First-principles data

Compound & Space group & System & Theory & Mean atomic volume [Å^3/atom] & observed \\
\hline
RuBa3LiO6 & R-3c, No. 167 & - & DFT (r2SCAN) & 15.5 & - \\
rutile chromium(IV) oxide & P42/mnm, No. 136 & - & DFT (r2SCAN) & 9.4 & volume = 9.50 Å³/atom (diffraction) \\
Al6CuNi2Pt3 & Cmmm, No. 65 & -0.75% equibiaxial strain in (001) & DFT (PBEsol) & 13.3 & - \\
L12 PtFe3 & - & -2.4% equibiaxial strain in (110) & MACE-MPA-0 (machine-learned potential) & 12.8 & unstrained PtFe3 (Pm-3m): volume = 14.49 Å³/atom (diffraction) \\
AgMgLa2 & P4/mmm, No. 123 & - & DFT (r2SCAN) & 29.5 & - \\
Al6Hf10N & P-31m, No. 162 & - & DFT (PBEsol) & 18.3 & - \\
Sc2AlB2 & Cmmm & - & DFT (r2SCAN) & 13.5 & - \\
tetragonal trinickel phosphide & - & - & DFT (r2SCAN) & 10.7 & volume = 10.98 Å³/atom (diffraction) \\
AuCa2P & Amm2, No. 38 & - & DFT (r2SCAN) & 23.6 & - \\
1T-niobium(IV) selenide & - & - & DFT-LDA & 20.3 & NbSe2 (P-6m2): volume = 22.24 Å³/atom (diffraction) \\
Zn3Pt4Sr2Ge & P-4m2, No. 115 & - & DFT (r2SCAN) & 19.5 & - \\
tetragonal calcium titanium trioxide perovskite & - & - & rigid-ion Morse (force field) & 11.3 & volume = 11.76 Å³/atom (298 K, diffraction) \\